Calculated properties

According to r²SCAN+rVV10, cubic InSb(100) with a tetragonal ZnSnSb2(100) overlayer, lattice match 2 (remark: not checked against measurements) has a VBO (ZnSnSb2 relative to InSb) of 0.14 eV and a CBO (ZnSnSb2 relative to InSb) of 0.31 eV. According to r²SCAN, MgLa on 3C-SiC(001) has an interface energy of 1.16 J/m². According to PET-OMat-S (machine-learned potential), Fe1 Ni3 (I4/mmm) has an elastic stiffness coefficient c44 of 134.1 GPa, an isotropic Poisson ratio (VRH) of 0.265, a polycrystalline longitudinal sound velocity of 5.801 km/s, a polycrystalline shear wave velocity of 3.282 km/s and an elastic Debye temperature θD of 488.9 K. When Fe1 Ni3 (phase not stated) is measured, the Debye temperature is 400 K (calorimetric, approximate value, specific heat). According to r²SCAN, a random substitutional alloy of Ti3Si0.714Ge0.286C2 (P63/mmc) has a cell volume per atom of 12.1 Å^3/atom. At the SevenNet-0 (machine-learned potential) level, Ag5 Ba2 S1 Sb1 Se5 (Cm) (remark: without LO-TO splitting) shows a highest optical phonon frequency at Γ of 208 cm-1. At the r²SCAN level, Cd1 Ru2 Sc3 (P4/mmm) shows a D(EF) of 0.59 per eV per atom. According to r²SCAN shifted to the HSE06 gap, Ba4 Cu6 O13 Y2 (Fmmm) has a RI at 589 nm (along a) of 2.59, a refractive index along the b axis at 589 nm of 3.40 and a c-axis refractive index at 589 nm of 2.23. According to r²SCAN, Ag3 Au2 Sr2 (C2/m) has an optical reflectivity R at 450 nm of 56 %, an optical reflectivity R at 550 nm of 64 %, an optical reflectivity R at 633 nm of 66 % and an optical reflectivity R at 650 nm of 66 %. According to HSE06 + spin-orbit coupling, hole transport in B1 Cl2 K1 O3 Zn2 (R32) has a Seebeck coefficient (1e+18 cm⁻³ doping, 600 K) of 735 μV/K, a Seebeck coefficient (1e+19 cm⁻³ doping, 600 K) of 536 μV/K, a Seebeck coefficient (1e+20 cm⁻³ doping, 600 K) of 338 μV/K and a Seebeck coefficient (1e+21 cm⁻³ doping, 600 K) of 142 μV/K. According to HSE06, Cr2 S6 Tl2 U1 (C2/m) has a calculated smallest direct band-gap energy Eg,dir of 1.54 eV. At the r²SCAN+rVV10 level, cubic Rh2P(110) on top of cubic MgAl2O4(110) shows a minimum atom–atom distance between film and substrate of 2.22 Å and a potential step due to the interface dipole of 0.53 eV. According to r²SCAN+rVV10, Ge1 O8 Si1 Sn2 (C2/m) has a cell volume per atom of 10.2 Å^3/atom. According to HSE06 + spin-orbit coupling, hole transport in rhombohedral SnTe has a largest ratio of power factor to scattering time at 600 K with a thermopower of at least 100 μV/K in magnitude of 88 ×10¹⁰ W/(m K² s). According to HSE06, the (111) surface of vacancy-ordered double perovskite Cs2SnCl6 (terminated by CsCl3 over Sn, from the bulk band edges) has a surface IP of 7.68 eV. According to r²SCAN, Ge1 K4 O4 (P-1) has an ε∞ of 2.59, an ionic dielectric constant of 4.86, an optical index n of 1.61, a birefringence Δn of 0.013, a normal-incidence reflectivity from ε∞ of 0.055 and an electronic polarizability αe of 13.6 Å³ per formula unit. According to r²SCAN, La3 Sn5 Tl2 (Cmmm) has a D(EF) of 0.56 per eV per atom. At the r²SCAN level, B2 Co2 Pr1 (I4/mmm) shows an interband ε2 at 0.5 eV of 18, an interband ε2 at 0.75 eV of 21, an interband ε2 at 1 eV of 28, an interband ε2 at 1.25 eV of 23, an interband ε2 at 1.5 eV of 20 and an interband ε2 at 2 eV of 18. At the r²SCAN+rVV10 level, As1 Ba1 Ca1 I1 (R3m) shows a heat of formation of -1.68 eV atom⁻¹. According to r²SCAN with HSE06 band edges, Al_Zn in spinel ZnGa2O4 (Fd-3m) (growth conditions giving the lowest defect formation energy) (remark: further charges may be stable) has a ΔHf (EF = E_VBM + Eg/2) of -1.23 eV. At the r²SCAN level, Ag1 Ca1 Ge2 Pd1 (I-4m2) shows a free-carrier plasma energy without interband screening of 5.49 eV, a lowest unscreened intraband plasma energy over electric-field directions of 4.90 eV, a lowest plasmon energy of 13.62 eV, a localized surface plasmon resonance quality factor −ε1/ε2 at 633 nm of 0.40, an αs (opaque sample) of 41 % and a T_vis of a 10 nm film of 49 %. According to r²SCAN, Ag1 Ga1 O4 Zn2 (I-42m) has an energy offset between the first and second valence bands of 0.35 eV. According to r²SCAN, fluorite-type BaF2 (remark: without LO-TO splitting) has a highest optical phonon frequency at Γ of 243 cm-1. In the lab, it shows a highest zone-centre phonon of 240.9 cm⁻¹ (fluorite, single crystal, 300 K, Raman spectroscopy). At the r²SCAN+rVV10 level, Ru(0001) on ZrSiO4(100) (zircon structure) (remark: this method failed a lab check: a work of adhesion's change between two substrates) shows a reversible work per unit area to separate the interface into two free surfaces of 1.10 J/m², a work of adhesion (capped at twice the metal surface energy) of 1.10 J/m² and a wetting angle θ of 131 degrees. According to TM, Hf1 Ni1 Si1 (I4/mmm) has a D(E) averaged from about 0.2 eV below to about 0.2 eV above EF of 0.635 states/eV per atom. At the r²SCAN+rVV10 level, calomel (HgCl) shows a m* of holes parallel to the (001) plane of 0.81 mₑ and a mh* (∥ c) of 5.5 mₑ. At the r²SCAN+rVV10 level, CoRuPd2Si2 (P-4m2) (remark: doubtful: the cell and its end members may not have kept one structure) shows a ΔH_mix relative to CoPdSi (P4/nmm) and RuPdSi (P4/nmm) of -42.60 meV per atom. According to r²SCAN+rVV10, tetragonal CdGeAs2(100) on top of cubic InP(100), lattice match 2 has a d_min across the interface of 2.33 Å. According to r²SCAN, Al3 Ga1 N4 (P-43m) has a second-order elastic constant C11 of 302 GPa, a second-order elastic constant C12 of 159 GPa and a second-order elastic constant C44 of 185 GPa. At the HSE06+BSE level, 2H delafossite AgAlO2 shows a binding energy of the lowest Q = 0 exciton of 0.324 eV, a reflectance R at λ = 589 nm of 17.72 % and a refractive index at 589 nm of 2.454. At the r²SCAN+U level, Mg14 Ni1 O16 Zn1 (P4/mmm) (T = 300 K) shows a median free path of the heat carriers of 220 nm, a median speed of heat-carrying phonons of 5.8 km/s and a median lifetime of heat-carrying phonons of 42 ps. At the r²SCAN level, Co1 Pt4 V5 (P4/mmm) shows a Fermi-level DOS including spin-orbit effects of 0.69 per eV per atom and an E_coh (SOC) of 5.35 eV atom⁻¹. At the r²SCAN level, Pd1 Te1 (R3m) shows an electric field gradient Vzz at Pd of -5.42 ×10²¹ V/m², a palladium electric field gradient (EFG) asymmetry parameter of 0.41, a modulus of the palladium nuclear quadrupole coupling e²Qq/h of 86.4 MHz, a Pd NQR frequency ν_NQR (highest line) of 25.1 MHz, an electric field gradient Vzz at Te of 4.36 ×10²¹ V/m² and a tellurium electric field gradient (EFG) asymmetry parameter of 0.33.